First-principles data

Ni4In3 [I4/mmm] by PBEsol → volume 15 Å³/atom
C10H6O4N4 [Fmmm] by r²SCAN+rVV10 → volume 9 Å³/atom; vs observed: volume 9.86 Å³/atom (293 K, diffraction)
SrCaPt2Zn [Imm2] by r²SCAN → volume 22 Å³/atom
C15 TaCr2, under uniaxial strain of +1% in the [111] direction by LAK → volume 14 Å³/atom; vs observed: unstrained TaCr2 (P63/mmc): volume 14.11 Å³/atom (diffraction)